Formula, Space group, Case, Functional, Remark, Result, experimental value
As₂Sb₄Se₃, #12, -, r²SCAN+rVV10, -, "plasma frequency ωp 0.82 eV; root mean square (RMS) electron velocity on the Fermi surface 4.15 ×10⁵ m/s; bulk resistivity × electron mean free path 343 ×10⁻¹⁶ Ω m²; ωp,min 0.40 eV; largest principal plasma frequency 1.28 eV; ρλ along the most favorable axis 157 ×10⁻¹⁶ Ω m²", -
Eu₂Mo₃O₁₂, #15, -, r²SCAN, -, elastic constant C11 138 GPa; elastic constant C12 53.4 GPa; elastic constant C13 60.9 GPa; elastic constant C22 85.3 GPa; elastic constant C23 27.4 GPa; elastic constant C33 114 GPa, -
scheelite-type SrMoO4, I41/a, "C on O's site, in the growth that favours it most", r²SCAN with HSE06 band edges, further charges may be stable, formation energy with the Fermi level at midgap 3.67 eV, -
InRb₂Sb₂Sr, #72, -, r²SCAN+rVV10, -, reflectivity at 450 nm 31 %; reflectivity at 550 nm 29 %; reflectivity at 633 nm 35 %; reflectivity at 650 nm 34 %, -
AgMnRb₂S₄, #70, -, r²SCAN+rVV10, -, mean atomic volume 26.8 Å³/atom, -
Ta2O5, C2/m, -, r²SCAN+rVV10 and r²SCAN, -, ν of the strongest IR band 595 cm⁻¹; absolute infrared intensity of the most intense band 3746 km/mol; combined IR intensity of all vibrational modes 15174 km/mol; highest polar LO phonon frequency 1016 cm⁻¹, -
HfMoN2, P312, -, PET-OMat-S (machine-learned potential), -, mean atomic volume 11.0 Å³/atom, -
AuPSSe₂Tl, #12, -, r²SCAN+rVV10, -, effective electron mass in the b direction 0.21 m_e; electron effective mass me* at 11° from the (001) normal 0.40 m_e; me* at 11° from a 0.50 m_e, -
Mo₃W₄, #139, -, r²SCAN, -, nearest-neighbour Mo–Mo distance 2.73 Å; shortest W–Mo bond length 2.74 Å, -
HfP₂, #62, positive charge carriers (holes), HSE06 + SOC, -, "S (300 K, doping 1e+18 cm⁻³) 1 uV/K; S (300 K, doping 1e+19 cm⁻³) 1 uV/K; S (300 K, doping 1e+20 cm⁻³) 2 uV/K; S (300 K, doping 1e+21 cm⁻³) 8 uV/K", -
La₆PdRh₂Ru, #146, -, r²SCAN, -, average volume of lanthanum atoms by Bader partitioning 28.6 Å3; average volume of ruthenium atoms by Bader partitioning 31.2 Å3; average volume of rhodium atoms by Bader partitioning 31.5 Å3; average volume of palladium atoms by Bader partitioning 31.9 Å3, -
NbPt₈V, #65, at the lattice parameters of NbVAu₈, HSE06, -, "near-Fermi-level density of states (DOS, window half-width ≈ 0.2 eV) 0.758 states/eV per atom", -
InN, F-43m, -, r²SCAN, -, mean atomic volume 15.7 Å³/atom, InN (P63mc): volume 15.39 Å³/atom (diffraction)
BaSr₅Te₆, #12, positive charge carriers (holes), r²SCAN + SOC, -, "S (600 K, doping 1e+18 cm⁻³) 563 uV/K; S (600 K, doping 1e+19 cm⁻³) 366 uV/K; S (600 K, doping 1e+20 cm⁻³) 181 uV/K; S (600 K, doping 1e+21 cm⁻³) 59 uV/K", -
Ta₀.₈Ba₀.₂O₂.₂ on a 4H-SiC substrate, -, -, dielectric-dependent PBE0, a learned potential made the glass, theoretical insulator band gap 5.702 eV, -
BCNiY, #129, -, r²SCAN, -, energy below which phonons contribute half of the electrical resistivity at 77 K 19 meV, -